| Formula | Symmetry | Method | Result | measured |
|---|---|---|---|---|
| WNi2Ir | I-4m2 | r²SCAN | DOS(EF) (with SOC) 0.59 per eV per atom; cohesive energy with SOC 5.97 eV/atom | - |
| cubic antiperovskite Ca3PN | - | r²SCAN | V/N 20.8 Å3/atom | volume = 21.16 Å³/atom (diffraction) |